rhombohedral BiFeO3 (R3c) by HSE06, Reuss's bound, as under hydrostatic pressure → bulk modulus 92 GPa [lab value: bulk modulus = 100 GPa (powder, synchrotron XRD in a diamond anvil cell at room temperature)]
Sr$_4$Pt$_3$Cu (#25) by DFT (r2SCAN) → mean interband ε2 from 800 to 2500 nm 15
Ti$_6$O$_2$N (#58) by DFT (r2SCAN) → colour CIELAB (L*) 76, colour CIELAB (a*) 0.00, colour CIELAB (b*) 3, colour CIELAB (C*) 3
CoPd5Ge3 (Amm2) by DFT (r2SCAN) → bulk modulus 155 GPa
Hf$_3$V$_8$Mo (#156) by DFT (r2SCAN) → electrons per atom (filled shells, Hf 5d) 3.1, band centre from the Fermi level (filled shells, Hf 5d) -1.31 eV, electrons per atom (filled shells, V 3d) 4.0, band centre from the Fermi level (filled shells, V 3d) -1.12 eV, electrons per atom (filled shells, Mo 4d) 5.3, band centre from the Fermi level (filled shells, Mo 4d) -1.58 eV
Mg$_2$Al$_2$S$_5$ (#164), Ni-on-Mg substitution (Ni$_\text{Mg}$) by r2SCAN+rVV10 with HSE06 band edges → zero phonon line (electron capture at charge +1) 2.35 eV, relaxation energy (electron capture at charge +1) 0.64 eV, mean phonon energy (electron capture at charge +1) 37 meV, lower bound on the Huang Rhys factor (electron capture at charge +1) 17.3, classical barrier to nonradiative capture (electron capture at charge +1) 1.15 eV, emission peak if radiative (electron capture at charge +1) 1.71 eV
C15 LaPt2 (Fd-3m) by r2SCANh → net magnetic moment 0.00 μB per atom
W$_3$MoTe$_6$Se$_2$ (#187) by r2SCAN+rVV10 → formation energy -0.25 eV per atom
BaZn$_2$N$_2$ (#164) by hybrid DFT (HSE06) → volume 14.7 Å³ per atom
InGaSn (I4mm) by DFT (r2SCAN) (remark: elastically unstable) → density 7.01 g/cm³
C16H10CoN12 (C2/m) by r2SCAN+rVV10 shifted to the HSE06 gap → refractive index at 589 nm (along b) 1.69, refractive index at 589 nm (at 35° from a) 1.72, refractive index at 589 nm (at 10° from c) 1.82
ScZr$_3$O (#221) by DFT (r2SCAN) → superconducting gap 1.1 meV, gap spread 61 %, London penetration depth 64 nm, coherence length 37 nm, Sommerfeld coefficient with phonon enhancement 22 mJ/(K² mol of formula units), states of both spins at Fermi level 1.04 per eV per atom
Y$_3$RuAg (#12) by DFT (r2SCAN) → electrons per atom (filled shells, Y 4d) 2.0, band centre from the Fermi level (filled shells, Y 4d) -1.73 eV, electrons per atom (filled shells, Ru 4d) 7.5, band centre from the Fermi level (filled shells, Ru 4d) -2.09 eV, electrons per atom (filled shells, Ag 4d) 9.8, band centre from the Fermi level (filled shells, Ag 4d) -5.09 eV
V$_4$MoAl (#123) by DFT (r2SCAN) → resistivity times mean free path along worst axis 34.7 ×10⁻¹⁶ Ω m²
Ca$_2$MgBi$_2$ (#36) by HSE06 with spin–orbit coupling → undoped carriers of each sign (300 K) 6.7e+16 per cm³, undoped carriers of each sign (600 K) 1.5e+18 per cm³, undoped carriers of each sign (900 K) 6.1e+18 per cm³
LiCrBr4 (P2/m), at 300 K by r2SCAN+U+rVV10 → median free path (heat carriers) 15 nm, median speed (heat carriers) 1.8 km/s, median lifetime (heat carriers) 7.3 ps
BaPt$_2$Ga$_4$ (#71) by DFT (r2SCAN) → root mean square Fermi speed 0.76 ×10⁶ m/s, coupling weighted logarithmic mean phonon energy 12 meV, coupling weighted root mean square phonon energy 15 meV, lambda times mean square phonon energy 89 meV², phonon energy below which half of lambda lies 12 meV, highest phonon energy 26 meV
LiAgCl2 (I-42d) by DFT (r2SCAN) → mean Bader charge (Li) 0.90 e, mean Bader charge (Ag) 0.58 e, mean Bader charge (Cl) -0.74 e
Mg3Zn2 (Immm) by DFT (r2SCAN) → electrons per atom (filled shells, Zn 3d) 10, band centre from the Fermi level (filled shells, Zn 3d) -7.69 eV
wurtsalt ZnZrN$_2$ (#156), O-on-N substitution (O$_\text{N}$), 1a site (0, 0, 0.63), in equilibrium with the host's decomposition products by r2SCAN with HSE06 band edges (remark: further charges may be stable) → formation energy with Fermi level in mid gap 0.36 eV
Fe$_3$Co$_2$ (#139) by MN15-L → density of states within about 0.2 eV of the Fermi level 0.423 states/eV per atom, spin polarisation near the Fermi level -44.67 %, largest spin moment on one atom 2.863 μB
BaInAlF$_6$(11$\bar{2}$0) (#156), top layer 2 F, then BaInAlF$_2$ by DFT (r2SCAN) → surface energy 0.35 J/m²
La2SeS (P4/mmm) by r2SCAN+rVV10 → interband ε2 (3 eV) 1.8, interband ε2 (5 eV) 5.5
GdNiCuSi$_2$ (#119) by DFT (r2SCAN) → mean Bader basin volume (Gd) 16.4 Å³, mean Bader basin volume (Ni) 14.1 Å³, mean Bader basin volume (Cu) 13.6 Å³, mean Bader basin volume (Si) 16.4 Å³
interface of Ge$_{0.9375}$Si$_{0.0625}$ with Si grown on Si$_{0.5}$Ge$_{0.5}$(001) by HSE06 with spin–orbit coupling → electron barrier from the first layer into the second -0.670 eV, hole barrier from the first layer into the second 0.722 eV, theoretical first layer's gap 0.741 eV, theoretical second layer's gap 0.793 eV
Cu4BiP10 (R3m), Sn substituting for Bi, 1 in 4 by DFT (r2SCAN) → lattice constant a 7.313 Å, lattice constant c 17.77 Å, mean distance from the doped site to its 6 nearest neighbours 2.783 Å, change in volume per atom -0.478 %
SrCu2O3 (Cmmm), at 600 K by DFT (r2SCAN) → median speed (heat carriers along the best direction) 2.9 km/s, median lifetime (heat carriers along the best direction) 1.9 ps
Pd$_6$GaBi (#123) by DFT (r2SCAN) → electrons per atom (filled shells, Pd 4d) 9.3, band centre from the Fermi level (filled shells, Pd 4d) -2.66 eV, electrons per atom (filled shells, Ga 4s) 1.3, band centre from the Fermi level (filled shells, Ga 4s) -6.35 eV, electrons per atom (filled shells, Ga 4p) 1.9, band centre from the Fermi level (filled shells, Ga 4p) -3.86 eV
ZrCuIn (#189) by DFT (r2SCAN) → resistivity times mean free path along worst axis 55.7 ×10⁻¹⁶ Ω m²
Sc2O2Se (P-3m1), -3% uniaxial strain along [0001] by hybrid DFT (HSE06) → theoretical band gap 2.43 eV
SrWN$_3$ (#1) by DFT (r2SCAN) → formation energy -0.82 eV per atom
Zr$_3$MnO (#221), -3% axial strain in the [110] direction by r2SCAN+rVV10 → theoretical band gap 0.00 eV